{"compound": "Ti₅ZnBi₃", "space_group": "P6₃/mcm", "method": "r2SCAN+rVV10", "formation enthalpy [eV/atom]": -0.28}
{"compound": "Mn2CrOsO6", "space_group": "R3", "method": "r2SCAN+U", "largest atomic magnetic moment [μB]": 4.10, "μ_0M_s [T]": 1.10, "FM stabilisation energy against the most favourable competing order [meV per magnetic atom]": 6.8}
{"compound": "chalcopyrite copper gallium telluride", "method": "PBEsol", "formation enthalpy [eV/atom]": -0.23, "expt.": "formation enthalpy = -168.2 kJ/mol"}
{"compound": "LaTiO3", "space_group": "Imma", "method": "r²SCAN", "largest atomic magnetic moment [μB]": 0.62, "μ_0M_s [T]": 0.19, "magnitude of the spin polarisation P at the Fermi energy [%]": 98, "FM stabilisation energy against the most favourable competing order [meV per magnetic atom]": 7, "expt.": "LaTiO3 (Pnma): ordered moment = 0.57 μB (for Ti, at a low temperature, by neutron diffraction, on a powder); LaTiO3 (phase not stated): saturation moment per atom = 0.0014 μB (polycrystal, 4.2 K, weak ferromagnet, approximate value)"}
{"compound": "InP, doped with 10^18.3 cm⁻³ Mg, grown at 1000 °C with anion share 0.6", "method": "HSE (33% exact exchange) defect energies in mass action", "base-10 logarithm of the hole concentration per cm³": 18.11}
{"compound": "Nb3V4Pd", "space_group": "Im-3m", "method": "LDA", "volume [Å³ per atom]": 14.4}
{"compound": "RbAuCl₂", "space_group": "I4/mcm", "method": "r2SCAN+rVV10", "formation enthalpy [eV/atom]": -1.32}
{"compound": "Ga3P2Sb", "space_group": "I-4m2", "method": "PW91+SOC", "harmonic mean of the directional hole effective masses [m0]": 0.106}
{"compound": "SrIBr (strontium bromide iodide)", "space_group": "Pbcm", "method": "r2SCAN+rVV10", "formation enthalpy [eV/atom]": -2.19}
{"compound": "BaMnSi2O6", "space_group": "P21", "method": "r2SCAN+U", "calculated direct band gap [eV]": 3.79}
{"compound": "NiTi(OH)₆", "space_group": "R3", "method": "r2SCAN+U+rVV10", "calculated E_gap [eV]": 3.24}
{"compound": "VSiF6", "space_group": "R-3", "method": "PBEsol, on the structure from r2SCAN+U", "clamped-ion dielectric permittivity within GGA-PBEsol": 2.32}
{"compound": "Cs₂PdCl₄ (cesium tetrachloropalladate(II))", "space_group": "P4/mmm", "system": "H interstitial defect", "method": "the study of a defect (r2SCAN+rVV10, against HSE06's band edges)", "E_f(defect) at EF = (EV + EC)/2 for the most favorable chemical potentials [eV]": 1.50}
{"compound": "InAlSeS₂", "space_group": "Cmc2₁", "method": "r2SCAN+rVV10", "magnetic moment per atom [μB/atom]": 0.00}
{"compound": "TiOS", "space_group": "P2₁3", "method": "PBEsol", "bulk modulus [GPa]": 154}
{"compound": "CsMn4AsSe3", "space_group": "Amm2", "method": "HSE06", "largest atomic magnetic moment [μB]": 4.29, "μ_0M_s [T]": 0.00, "FM stabilisation energy against the most favourable competing order [meV per magnetic atom]": -279}
{"compound": "WMoS₂Se₂", "space_group": "P3m1", "system": "biaxial ε∥ = -3%, (0001) plane", "method": "GW (G0W0 from PBE)", "calculated E_gap [eV]": 1.23, "expt.": "WMoS2Se2 (alloy, P63/mmc): optical gap = 1.74 eV (nanostructure, UV-Vis absorbance)"}
{"compound": "Pb₃AlF₉", "space_group": "R3̄", "method": "r2SCAN+rVV10", "formation enthalpy [eV/atom]": -2.97}
{"compound": "Rb₂(NO₂)I", "space_group": "Cm", "method": "r2SCAN+rVV10", "density ρ [g/cm^3]": 3.22, "formation energy with respect to competing phases [meV/atom]": 22, "energy of cohesion [eV/atom]": 3.51}
{"compound": "elpasolite cesium silver antimony chloride", "method": "a fit to the RPA's screening (on r2SCAN's bands)", "range-separation parameter [Å⁻¹]": 1.19}
{"compound": "VCr2Si", "space_group": "Fm-3m", "method": "r²SCAN", "largest atomic magnetic moment [μB]": 2.02, "μ_0M_s [T]": 0.71, "magnitude of the spin polarisation P at the Fermi energy [%]": 99}
{"compound": "BaHfBr₆", "space_group": "P1̄", "method": "r2SCAN+rVV10", "density ρ [g/cm^3]": 5.00, "energy of cohesion [eV/atom]": 4.14}
{"compound": "zinc-blende AlAs", "space_group": "F-43m", "system": "-1.5% uniaxial strain along [110]", "method": "GFN1-xTB (tight binding)", "strain-induced change in total energy [meV/atom]": 1.209, "uniaxial stress (tension positive) [GPa]": -1.220}
{"compound": "beta-cobalt aluminide", "system": "uniaxial strain ε = +2% along [001]", "method": "optB88-vdW", "density of states within about 0.2 eV of the Fermi energy [states/eV per atom]": 0.430, "strain-induced change in total energy [meV/atom]": 3.058, "uniaxial stress (tension positive) [GPa]": 3.689}